First-principles data

When tetragonal PdSn2 (space group I41/acd, tetragonal) is calculated with PBE, the heat of formation is -0.38 eV per atom. When it is measured, the formation enthalpy is -150 kJ/mol, or -0.518 eV per atom (at 300 K, by direct drop calorimetry). We ran r2SCAN on Ca6AuN3Br2 (space group P-3m1) and found that its heat of formation is -1.39 eV per atom. We ran r2SCAN on W2ZnS4 (space group Fd-3m) and found that its heat of formation is -0.43 eV per atom. When tetragonal Li4NpS5 (space group I4/m, tetragonal) is calculated with r2SCAN, the heat of formation is -1.42 eV per atom. When Ho6YSe8 (space group Fm-3m) is calculated with r2SCAN+rVV10, the heat of formation is -2.10 eV per atom. We ran r2SCAN on monoclinic LuAlTa2O8 (space group P2, monoclinic) (remark: doubtful: it includes the strain energy of another functional's geometry) and found that its heat of formation is -3.34 eV per atom. We ran r2SCAN on orthorhombic SnSi2O6 (space group C222, orthorhombic) (P2 configuration, 67% heteroatomic pairs) and found that its heat of formation is -2.47 eV per atom. We ran r2SCAN on orthorhombic ZrTa2Si (space group Cmcm, orthorhombic) and found that its heat of formation is -0.51 eV per atom. We ran r2SCAN on orthorhombic Ti6Fe5Ge (space group Immm, orthorhombic) and found that its heat of formation is -0.29 eV per atom. We ran r2SCAN on hexagonal Ba2Pd12Si7 (space group P-6, hexagonal) and found that its heat of formation is -0.66 eV per atom. When monoclinic Nb2Te3 (space group C2/m, monoclinic) is calculated with r2SCAN+rVV10, the heat of formation is -0.54 eV per atom. We ran HSE06+D3(BJ) on monoclinic MgCd2Cl6 (space group C2/m, monoclinic) and found that its heat of formation is -1.57 eV per atom. When monoclinic Bi2Mn4O9 (space group C2/c, monoclinic) is calculated with r2SCAN, the heat of formation is -1.79 eV per atom. We ran r2SCAN on orthorhombic Mg2TiSiN4 (space group Pmn21, orthorhombic) and found that its heat of formation is -1.42 eV per atom. We ran PET-OMAD-S (machine-learned potential) on tetragonal AgCdHgGaTe4 (space group I-4, tetragonal) and found that its heat of formation is -0.23 eV per atom. When trigonal PdAuAgSn2 (space group P3m1, trigonal) is calculated with r2SCAN, the heat of formation is -0.11 eV per atom. When tetragonal V4MoMn5 (space group P4/mmm, tetragonal) is calculated with r2SCAN, the heat of formation is -0.13 eV per atom. We ran r2SCAN on orthorhombic Cs4B5C25 (space group Amm2, orthorhombic) and found that its heat of formation is -0.14 eV per atom. We ran RPA@r2SCAN on α-NaAlO2 (space group R-3m, rhombohedral) and found that its heat of formation is -2.88 eV per atom. As measured, NaAlO2 (Pna21) has a formation enthalpy of -1130 kJ/mol (298 K, thermochemical tables). When TaW2N3 (space group R32) is calculated with PET-OMAD-S (machine-learned potential), the heat of formation is -0.68 eV per atom. When orthorhombic SrPtZn2Ga (space group Imm2, orthorhombic) is calculated with r2SCAN, the heat of formation is -0.55 eV per atom. When monoclinic K2AsSe3 (space group C2/m, monoclinic) is calculated with r2SCAN+rVV10, the heat of formation is -0.85 eV per atom. We ran LDA on tetragonal Pt6AgAu (space group P4/mmm, tetragonal) (periodic 1/1 multilayer) (remark: doubtful: it includes the strain energy of another functional's geometry) and found that its heat of formation is 0.07 eV per atom. We ran PET-OMat-S (machine-learned potential) on monoclinic CaScCuTe3 (space group P21/m, monoclinic) and found that its heat of formation is -1.07 eV per atom.